Simulation summary

Ag6LaSr2 in P6/mmm, #191; r2SCAN; bulk modulus 48 GPa
zinc(II) sulfide in P63mc, #186, +0.75% uniaxial strain along [1-100]; PBEsol; mean electron mass 0.17 electron masses [experimental value: unstrained ZnS (F-43m): electron mass = 0.2 m_e (infrared cyclotron resonance in pulsed fields)]
Zn2Cd2TeSe3 in C2, #5; r2SCAN and r2SCAN+rVV10; refractive indices for light polarised (along a) 2.602; refractive indices for light polarised (along b) 2.622; refractive indices for light polarised (at θ = 1° from z and φ = 0° from x) 2.632
Rh3NdC in Pm-3m, #221; HSE06; undoped conductivity over relaxation time (300 K) 160 ×10¹⁸ per Ω m s; undoped conductivity over relaxation time (600 K) 160 ×10¹⁸ per Ω m s; undoped conductivity over relaxation time (900 K) 160 ×10¹⁸ per Ω m s